RbCs₂Sb₂Cl₉ (P-3m1) was studied in HSE, where its theoretical energy gap equals 2.90 eV. PuMgK₂Se₄ (P2/m) was studied in r2SCAN+rVV10, where its splitting between the top valence band and the next same-spin band equals 0.12 eV. Experiment gives GdBa2SbO6 (Fm-3m) a band gap of 4.46 eV (UV-Vis reflectance). Within GGA-PBEsol, double perovskite GdBa₂SbO₆ is found to have a theoretical energy gap of 3.74 eV. When Cu2S (phase not stated) is measured, the cohesive energy is 3.55 eV per atom (heats of formation). When Cu2S (rhombic, P21/c) is measured, the density is 5.6 g/cm³ (288 to 298 K). Within r2SCAN+rVV10, copper(I) sulfide (Cmcm) (nonmagnetic calculation) is found to have a mass density of 5.58 g/cm3, a cohesive energy (E_coh) of 3.97 eV/atom and a D(EF) of 0.035 per eV per atom. Within r2SCAN+U and HSE06, CrSr₂BaO₅ (I4/mcm) is found to have a high-frequency dielectric constant of 3.76, an ε0 − ε∞ of 18.0, a n of 1.94, a birefringence δ of 0.081, an optical reflectivity at photon energies below Eg of 0.102 and an electronic polarizability of 15.9 Å³ per formula unit. HfCa₃Si₂O₉ (P2₁/c) was studied in r²SCAN, where its modulus of rigidity (G) equals 60 GPa and its modulus of elasticity equals 152 GPa. Within r2SCAN+rVV10, HgPb₂O₂IBr (Cm) is found to have an electron density-of-states effective mass of 0.79 m_0, an effective density of states in the conduction band at 300 K of 1.8e+19 cm^-3, an energy offset of the second conduction band from the first of 1.02 eV, an effective mass of holes of 1.2 m_0, a valence-band density-of-states effective mass of 1.6 m_0 and an effective density of states at the valence band edge at 300 K of 5.1e+19 cm^-3. HfO2 (P42/nmc) was studied in r²SCAN, where its mean Bader atomic volume of hafnium equals 9.7 Å3 and its mean Bader atomic volume of oxygen equals 11.8 Å3. A missing potassium atom in Na₂KP₃O₉ (P-1) (growth conditions most conducive to defect formation) was studied in r2SCAN with HSE06 band edges (remark: further charges may be stable), where its defect formation energy at mid-gap equals -0.58 eV. Within r2SCAN's bands fitted to HSE06's (with spin-orbit coupling), thallium monotelluride (R3m) is found to have a signed HSE06+SOC energy gap of the underlying bands (negative = overlap) of -0.07 eV. a CaMgC₂O₆(10-11) [R-3]/ZnPtF₆(01-12) [R-3] stack was studied in r2SCAN+rVV10 with HSE06 band edges, where its Ev(CaMgC₂O₆) - Ev(ZnPtF₆) equals 0.97 eV and its Ec(CaMgC₂O₆) - Ec(ZnPtF₆) equals 3.90 eV. Within r2SCAN+rVV10 with dielectric-dependent hybrid r2SCAN band edges, an AlGaAs₂(001) [P-4m2] [zincblende (100)]/AlAs(100) [F-43m] stack, fit 2 (remark: not checked against measurements) is found to have an Ev(AlGaAs₂) - Ev(AlAs) of 0.34 eV and an Ec(AlGaAs₂) - Ec(AlAs) of -0.05 eV. Within PBEsol+DMFT, Ni₃Co₂ (Immm) is found to have a largest screened d-shell local moment in the paramagnetic phase of 1.095 Bohr magnetons, a max. instantaneous d moment of 1.693 Bohr magnetons and a quasi-particle mass in units of the bare band mass of 2.504. Within GGA-PBEsol, Ca₄Sr₂TeSe₅ (C2) is found to have a min. optical phonon freq. at Γ (imag. as negative) of 80.57 cm^-1. Within r²SCAN, NiPt3Cu4 (Immm) is found to have a max. atomic-sphere spin moment ms of 0.99 Bohr magnetons. C₁₄H₁₀FNO₂ (P-1) was studied in r2SCAN+rVV10 shifted to the HSE06 gap, where its refractive index for 589 nm light polarised at an angle of 33° to the a-axis equals 1.68, its refractive index at 589 nm at 44° to the c axis equals 1.86 and its refractive index at 589 nm in a direction 45° from the b axis equals 2.03. Within r²SCAN, PdCaAsO₆ (P312) is found to have a free-carrier plasma energy without interband screening of 0.98 eV, a solar absorptance αs (opaque) of 81 %, a T_vis of a 10 nm film of 87 %, a hyperbolic bandwidth of 0.00 eV and an average interband ε₂ between 800 and 2500 nm of 5.0. AgIrY₂ (P4/mmm) was studied in r²SCAN, where its ωp equals 5.61 eV, its rms Fermi velocity ⟨v_F²⟩^(1/2) equals 6.67 ×10⁵ m/s, its ρ0λ product equals 10.9 ×10⁻¹⁶ Ω m², its minimum unscreened plasma frequency equals 5.50 eV, its ωp,max equals 5.67 eV and its ρλ product along the best axis equals 10.6 ×10⁻¹⁶ Ω m². Within r²SCAN, a thin film exposing the (010) face of Ga₂HgSe₂ (approximately 9 Å in thickness, {11-20}-oriented in the parent hexagonal frame, tellurium in place of the outermost selenium) is found to have an IP of 4.91 eV. Within r²SCAN, Pd₄Sb (Cmmm) is found to have a Sb-site Vzz of -4.48 ×10²¹ V/m², an EFG asymmetry parameter η at the Sb site of 0.52, a magnitude of the Sb quadrupole coupling constant of 58.9 MHz and a highest nuclear quadrupole resonance frequency of antimony of 16.9 MHz. N-type carriers in TiLa₃As₅ (P6₃/mcm) was studied in r2SCAN+SOC (remark: The undoped crystal's own electrons and holes change the coefficient by 10 μV/K or more up to 10²¹ per cm³ at 300 K, up to 10²¹ at 600 K and up to 10²¹ at 900 K, and the second set's often at heavier doping and lower temperature too. Those values, of which some even have their sign reversed, hang on the overlap, and on giving electrons and holes the same relaxation time. r2SCAN can close a real gap. HSE06 gives these bands no gap), where its Seebeck coefficient S at T = 600 K and doping concentration 1e+18 cm⁻³ equals 22 uV/K, its Seebeck coefficient S at T = 600 K and doping concentration 1e+19 cm⁻³ equals 22 uV/K, its Seebeck coefficient S at T = 600 K and doping concentration 1e+20 cm⁻³ equals 22 uV/K and its Seebeck coefficient S at T = 600 K and doping concentration 1e+21 cm⁻³ equals 21 uV/K. Pt₂SbTe₃ (P-3m1) was studied in r2SCAN+rVV10, where its density of states at the Fermi level equals 0.32 per eV per atom. ZnPdNbTi (P4mm) was studied in r²SCAN, where its mean Bader atomic volume of titanium equals 11.7 Å3, its mean Bader atomic volume of niobium equals 19.5 Å3, its mean Bader atomic volume of palladium equals 18.3 Å3 and its mean Bader atomic volume of zinc equals 13.8 Å3. Pt₂PdB (Pnma) was studied in r²SCAN, where its minimum Pd–B interatomic distance equals 2.11 Å and its minimum Pt–B interatomic distance equals 2.12 Å.